crystal; space group; system; theory; remark; result; measured
KNaB2O4; C2; -; HSE06; -; volume 13.0 Å³ per atom; -
LaTiOsO6; P312; -; r2SCAN; -; "D_calc 6.52 g/cc; crystal binding energy relative to isolated atoms 6.40 eV atom⁻¹"; -
Ho2O3; C2/m; -; r2SCAN; without LO-TO splitting; top zone-centre optical mode 630 cm^-1; Ho2O3 (Ia-3): highest zone-centre phonon 590 cm⁻¹ (powder, Raman)
NbRuPtCu; P4mm; -; PBEsol; -; "near-Fermi-level density of states (DOS, window half-width ≈ 0.2 eV) 0.327 states/eV per atom; average band velocity magnitude at E_F 3.477 10⁵ m/s; arithmetic mean of the Voigt and Reuss shear moduli 84.98 GPa; VRH-averaged elastic modulus E 228.5 GPa; C11 312.4 GPa; C12 245.4 GPa"; -
Tl2PbSb2Te5; R3m; -; r²SCAN+rVV10; -; ΔE_f -0.28 eV atom⁻¹; -
rock-salt PbSe; -; -0.5% (111) biaxial strain; PBE; -; theoretical E_g (direct) 0.421 eV; unstrained PbSe (rocksalt, Fm-3m): smallest direct gap 0.29 eV (300 K)
IrCoSi2; -; slab model of the (001) surface, about 9 Å thick, with palladium in place of the outermost iridium; WC; -; near-Fermi-level density of states (DOS, window half-width ≈ 0.2 eV) 0.454 states/eV per atom; -
TaNbV2O10; P21/c; -; r²SCAN+rVV10; -; "D_calc 4.01 g/cc; ΔE vs. competing phases 8 meV per atom; crystal binding energy relative to isolated atoms 6.60 eV atom⁻¹"; -
AlB5N6; P-62m; -1.5% uniaxial strain along [1-100]; HSE06@PBE; -; theoretical bandgap energy 5.16 eV; -
TiSI; Pmmn; double counting: following, kelvin: 600; PBEsol+DMFT at 600 K; -; magnetic-ion share of the DMFT DOS at the gap edge where that share is smaller (0 if gapless or if a wide band sets the gap) 0.0 %; -
CuN3; Cmcm; -; r2SCAN; -; ΔE_f 0.54 eV atom⁻¹; CuN3 (I41/a): formation enthalpy 281.3 kJ/mol (thermochemical measurement)
rhombohedral Sb; R-3m; under 2 GPa; PBEsol+SOC; -; theoretical bandgap energy 0.00 eV; Sb (amorphous) at ambient pressure: band gap 0.1 eV